Computed values

crystal, space group, system, functional, theoretical band gap [eV], measured
La3AlCO4, P4/nmm, -, r2SCAN, 0.3, -
orthorhombic InZnNO, "Pmc21, orthorhombic", -, TASK, 1.1, -
PbZrO4, I41/a, -, G0W0 with spin-orbit coupling, 3.1, -
cubic RaF2 (radium fluoride), "Fm-3m, cubic", -, PBE0, 8.7, -
hexagonal VWS2Se2, "P-6m2, hexagonal", -, HSE06+D3(BJ), 0.0, -
monoclinic ZnAg2SiSSe3, "Cc, monoclinic", -, r²SCANh, 1.4, -
cubic La4CuAl3O12 (lanthanum copper aluminum oxide), "Im-3m, cubic", -, HSE06, 2.7, -
rhombohedral ScNaPo2, "R-3m, rhombohedral", -, HSE06, 1.1, -
CaAu2Ga6, P4/mmm, -, r2SCAN, 0.0, -
trigonal Zr3S2Se4, "P3m1, trigonal", -, HISS, 1.3, -
monoclinic C10H12N6O2, "P21/c, monoclinic", -, HSE06, 4.4, -
Pd4InGaAl4, C2/m, at 6 GPa, r2SCAN, 0.0, -
SnGeSeS, P21/m, -, r²SCAN+rVV10, 1.0, -
Nb2Ir2InBi, I-42d, -, HSE06, 1.0, -
trigonal BaSi2, "P-3m1, trigonal", -2.4% uniaxial strain along [0001], HSE06, 0.0, unstrained BaSi2 (Pnma): band gap 1.24 eV (diffuse reflectance)
orthorhombic PbSrO3, "Pnma, orthorhombic", -, r²SCANh, 1.5, band gap 1.76 eV (optical)